We ran r2SCAN on KBiW2O8 (C2/c) and found that its elastic constant (C44) is 42.7 GPa, its elastic constant (C55) is 47.8 GPa, its elastic constant (C66) is 24.4 GPa, its elastic constant (C15) is -1.9 GPa, its elastic constant (C25) is 14.7 GPa and its elastic constant (C35) is 20.3 GPa. We ran r2SCAN on Co4NiAl5 intermetallic (P4/mmm, No. 123) and found that its largest spin moment within a sphere is 0.72 μB. When a film of orthorhombic CaAg (111) on rhombohedral InGaZnO4 (11-20) is calculated with r²SCAN+rVV10, the shortest distance across is 2.14 Å and the interface dipole is -0.855 eV. When the Cl_{i} defect in amorphous zinc-tin-oxygen (20 at.% Zn, 20 at.% Sn and 60 at.% O) (site average at EF = Ev, μ from the Cl2 molecule) is calculated with r2SCAN (remark: the same calculation in HSE06 failed its lab check; a learned potential made the glass), the formation energy (charge +1) is 0.56 eV, the formation energy (charge 0) is 1.54 eV and the formation energy (charge -1) is 1.98 eV. When ScZrRhCu intermetallic (F-43m, No. 216) ((001) plane strained biaxially by +2.25%) is calculated with PET-OMAD-S (machine-learned potential) (remark: without LO-TO splitting), the highest zone-center phonon is 246 cm⁻¹. We ran PET-OMAD-S (machine-learned potential) on cadmium zinc selenide (CdZn3Se4) (R3m, No. 160) ((11-20) plane strained biaxially by +1.2%) and found that its energy relative to the unstrained cell is 2.232 meV/atom and its mean in-plane stress, positive in tension is 1.250 GPa. When barium iridium hydride (Ba3Ir2H12) (P-3m1, No. 164) is calculated with r2SCAN, the electron effective mass is 1.20 electron masses. When Sr3Sc2O6 (I4/mmm) is calculated with r2SCAN, the strain at the best match to Si(001) that keeps its symmetry is 5.1 %, the smallest cell that fits Si(001) within 2% is 133 Å², the strain at the best simple match to Si(001) that keeps its symmetry is 5.1 % and the strain at the best simple match to Si(001) is 5.1 %. When SnCl2F2 (P-1, No. 2) is calculated with HSE06, the theoretical least direct gap is 4.03 eV, the theoretical band gap with spin-orbit coupling is 4.01 eV and the theoretical least direct gap with spin-orbit coupling is 4.03 eV. When La6Ge2Te3Se (C2/m, No. 12) is calculated with r²SCAN+rVV10, the electrons per atom (filled shells, Ge 4p) is 3.0, the band centre from the Fermi level (filled shells, Ge 4p) is -1.38 eV, the electrons per atom (filled shells, Te 5s) is 1.6, the band centre from the Fermi level (filled shells, Te 5s) is -11.84 eV, the electrons per atom (filled shells, Te 5p) is 4.4 and the band centre from the Fermi level (filled shells, Te 5p) is -3.56 eV. We ran r²SCAN+U shifted to the HSE06 gap on calcium beryllium manganese oxide (Ca2BeMnO5) (Cmc21, No. 36) and found that its refractive index at 589 nm (along a) is 2.22, its refractive index at 589 nm (along b) is 2.17 and its refractive index at 589 nm (along c) is 2.03. We ran MACE-MPA-0 (machine-learned potential) on TiCo2Al2 intermetallic (I4/mmm, No. 139) (remark: doubtful: it relaxed to a cell whose proportions differ from the given one's by over 8%; without LO-TO splitting) and found that its highest zone-center phonon is 316 cm⁻¹. We ran r²SCAN+U on cesium cerium chloride (Cs5Ce2Cl12) (C2/m, No. 12) and found that its mean Bader charge (Cs) is 0.88 e, its mean Bader charge (Ce) is 2.23 e and its mean Bader charge (Cl) is -0.74 e. We ran r²SCAN+U on Cr2SnTeO8 (Cmmm, No. 65) (600 K) and found that its cubic forces at classical thermal displacements percent of harmonic is 18, its four phonon percent of heat carrying phonons scattering is 8 and its tunnelling percent of conductivity is 3. When lanthanum yttrium cobalt oxide (LaYCo2O6) (Pmc21, No. 26) is calculated with r²SCAN+U, the shear modulus is 108 GPa, the Young's modulus is 276 GPa, the Poisson ratio is 0.28, the density is 6.86 g/cm³, the hydrostatic bulk modulus is 203 GPa and the universal anisotropy index is 0.19. We ran PBEsol on magnesium tantalum oxide (MgTa2O6) (C2/m, No. 12) (remark: doubtful: the cells may differ in a second way, such as a distortion that only some of them made, so their differences needn't come from the stated change) and found that its theoretical smallest direct gap is 4.491 eV. In experiments on MgTa2O6 (P42/mnm), the band gap is 4.28 eV (absorption edge in optical transmission).